When NiRuSi4 (space group P4/mmm) is calculated with PBEsol, the cell volume per atom is 13.9 Å^3/atom. When PdCaSr (space group F-43m) is calculated with r2SCAN, the cell volume per atom is 31.8 Å^3/atom. We ran LDA on CuWTa2 (space group P4/mmm) and found that its cell volume per atom is 15.2 Å^3/atom. When Sn3MgLi2 (space group P-3m1) is calculated with r2SCAN, the cell volume per atom is 21.6 Å^3/atom. When B2 nickel monoaluminide (space group Pm-3m) is calculated with PBE, the cell volume per atom is 12.1 Å^3/atom. In the lab, it shows a volume of 11.96 Å³/atom (diffraction). When Ta4Sc2O2Se11 (space group P-1) is calculated with r²SCAN+rVV10, the cell volume per atom is 23.2 Å^3/atom. When copper disulfide (CuS2) (space group Pnnm) is calculated with r²SCAN+rVV10, the cell volume per atom is 16.1 Å^3/atom. In the lab, CuS2 (P21) shows a volume of 15.50 Å³/atom (293 K, diffraction). When ThRu2GeP (space group I4mm) is calculated with r2SCAN, the cell volume per atom is 17.4 Å^3/atom. When hexagonal close-packed yttrium is calculated with LDA, the cell volume per atom is 30.1 Å^3/atom. In experiments on it, the volume is 33.18 Å³/atom (diffraction). We ran PET-OMat-S (machine-learned potential) on orthorhombic thallium(I) iodide and found that its cell volume per atom is 42.4 Å^3/atom. As measured, it has a volume of 38.86 Å³/atom (diffraction). When CdClF (space group P4/nmm) is calculated with r2SCAN, the cell volume per atom is 17.2 Å^3/atom. When TiZrC2 (space group P4/mmm) (periodic 1/1 multilayer) is calculated with r2SCAN, the cell volume per atom is 11.7 Å^3/atom. We ran r2SCAN on Ru3Al (space group Immm) and found that its cell volume per atom is 13.5 Å^3/atom. We ran r²SCAN+U on Mn4Li5O10 (space group P1) and found that its cell volume per atom is 8.8 Å^3/atom. When KTaP2O8 (space group P-3) is calculated with r2SCAN, the cell volume per atom is 15.0 Å^3/atom. When CaC2-I (space group I4/mmm) is calculated with PW91, the cell volume per atom is 16.1 Å^3/atom. Measurements on CaC2 (P-1) find a volume of 16.32 Å³/atom (diffraction). When zinc aluminum selenide (ZnAl2Se4) (space group I-4) is calculated with PET-OMAD-S (machine-learned potential), the cell volume per atom is 23.5 Å^3/atom. As measured, ZnAl2Se4 (I-4) has a volume of 23.58 Å³/atom (diffraction). We ran r²SCAN+rVV10 on NaSbB6O12 (space group P-3) and found that its cell volume per atom is 12.7 Å^3/atom. When w-BN (space group P63mc) (at 10 GPa) is calculated with r2SCAN, the cell volume per atom is 5.8 Å^3/atom. As measured, BN (F-43m) at ambient pressure has a volume of 5.91 Å³/atom (diffraction). When Mg2PbP2 (space group Pnma) is calculated with r2SCAN, the cell volume per atom is 24.0 Å^3/atom. When MoReO6 (space group P4/mmm) ((001)-plane biaxial strain: -1%) is calculated with PBE, the cell volume per atom is 13.5 Å^3/atom. When Ni2AsBi (space group P-6m2) is calculated with PBEsol, the cell volume per atom is 16.4 Å^3/atom. When RuZrN (space group P4/nmm) is calculated with PBEsol, the cell volume per atom is 13.6 Å^3/atom. We ran r2SCAN on Gd2Rh11H7 (space group P4/mmm) and found that its cell volume per atom is 11.6 Å^3/atom.